DFT results

- CoC2O4·4H2O (P-1, #2): DFT-HSE06 sizes of the largest moments within atomic spheres (Co) 2.63 μB
- Cs2NbF6 (C2/m): DFT-HSE06 sizes of the largest moments within atomic spheres (Nb) 0.48 μB
- Na2CuSiS4 (I-4): DFT-HSE06 sizes of the largest moments within atomic spheres (Cu) 0.50 μB
- RhTiF6 (P-1): DFT-HSE06 sizes of the largest moments within atomic spheres (Rh) 0.70 μB
- orthorhombic MnErO3: DFT-HSE06 (remark: 4f moments left out) sizes of the largest moments within atomic spheres (Mn) 3.32 μB; vs observed: MnErO3 (hexagonal, P63cm): ordered moment = 3.5 μB (for Mn, 4.2 K)
- Ho5V2O12 (P-1): DFT-HSE06 (remark: 4f moments left out) sizes of the largest moments within atomic spheres (V) 0.40 μB
- TlMgMnCl6 (P-3): DFT-HSE06 sizes of the largest moments within atomic spheres (Mn) 4.41 μB
- CrBiO4 (Cmmm, #65): DFT-HSE06 sizes of the largest moments within atomic spheres (Cr) 2.45 μB
- RhK2H2F8 (P2_1/c, #14): DFT-HSE06 sizes of the largest moments within atomic spheres (Rh) 0.60 μB
- Ce2SF4 (R-3m, #166): DFT-HSE06 sizes of the largest moments within atomic spheres (Ce) 0.95 μB
- Cd2AgTeO6 (P1, #1): DFT-HSE06 sizes of the largest moments within atomic spheres (Ag) 0.50 μB, sizes of the largest moments within atomic spheres (O) 0.13 μB
- NbInCsCl6 (C2/c, #15): DFT-HSE06 sizes of the largest moments within atomic spheres (Nb) 0.63 μB
- FeMnSi2O6 (C2/c, #15): DFT-HSE06 sizes of the largest moments within atomic spheres (Mn) 4.24 μB, sizes of the largest moments within atomic spheres (Fe) 3.33 μB
- RhNiMgO4 (Imma, #74): DFT-HSE06 sizes of the largest moments within atomic spheres (Ni) 1.63 μB, sizes of the largest moments within atomic spheres (Rh) 0.53 μB
- InAg2F6 (P4_2/mnm, #136): DFT-HSE06 sizes of the largest moments within atomic spheres (Ag) 0.35 μB
- Li4NiPd3O8 (C2/m): DFT-HSE06 sizes of the largest moments within atomic spheres (Ni) 1.71 μB
- α-V2Cu2O7: DFT-HSE06 sizes of the largest moments within atomic spheres (Cu) 0.75 μB; vs observed: ordered moment = 0.93 μB (for Cu, neutron diffraction)
- CoPtSbO6 (P42nm): DFT-HSE06 sizes of the largest moments within atomic spheres (Co) 3.12 μB, sizes of the largest moments within atomic spheres (O) 0.10 μB
- Co3NiPbO8 (C2/m, #12): DFT-HSE06 sizes of the largest moments within atomic spheres (Ni) 1.65 μB, sizes of the largest moments within atomic spheres (Co) 0.97 μB
- Ra2VBr6 (P21/c): DFT-HSE06 sizes of the largest moments within atomic spheres (V) 2.58 μB
- Mn2O3 (P-1, #2): DFT-HSE06 sizes of the largest moments within atomic spheres (Mn) 3.40 μB, sizes of the largest moments within atomic spheres (O) 0.10 μB; vs observed: Mn2O3 (Pbca): ordered moment = 4.2 μB (for Mn, 2 K, neutron powder diffraction)
- IrAgBr2F4 (P-1, #2): DFT-HSE06 sizes of the largest moments within atomic spheres (Ir) 0.71 μB, sizes of the largest moments within atomic spheres (Br) 0.13 μB
- Sc2RbCs3Br9 (P-3m1, #164): DFT-HSE06 sizes of the largest moments within atomic spheres (Sc) 0.34 μB
- Pb2VO9P2 (P2_1/c, #14): DFT-HSE06 sizes of the largest moments within atomic spheres (V) 0.72 μB, sizes of the largest moments within atomic spheres (O) 0.11 μB; vs observed: ordered moment = 0.68 μB (monoclinic layered vanadophosphate, for V, 1.5 K, single crystal neutron diffraction)
- CaMo2O10P2 (C2/c, #15): DFT-HSE06 sizes of the largest moments within atomic spheres (Mo) 1.49 μB
- V4Ba12O19 (C2/m, #12): DFT-HSE06 sizes of the largest moments within atomic spheres (V) 0.89 μB
- V2O6H3 (P-1, #2): DFT-HSE06 sizes of the largest moments within atomic spheres (V) 0.75 μB, sizes of the largest moments within atomic spheres (O) 0.14 μB
- UNaKF6 (P-3, #147): DFT-HSE06 sizes of the largest moments within atomic spheres (U) 1.69 μB
- CrLiK2Cl6 (P-3m1, #164): DFT-HSE06 sizes of the largest moments within atomic spheres (Cr) 2.75 μB
- FeBrO2 (P2/c, #13): DFT-HSE06 sizes of the largest moments within atomic spheres (Fe) 4.07 μB
- C2H12CuN8O8 (C2/c, #15): DFT-HSE06 sizes of the largest moments within atomic spheres (Cu) 0.71 μB
- Mo2NbTe2Se4 (P3m1, #156): DFT-HSE06 sizes of the largest moments within atomic spheres (Nb) 0.40 μB, sizes of the largest moments within atomic spheres (Te) 0.12 μB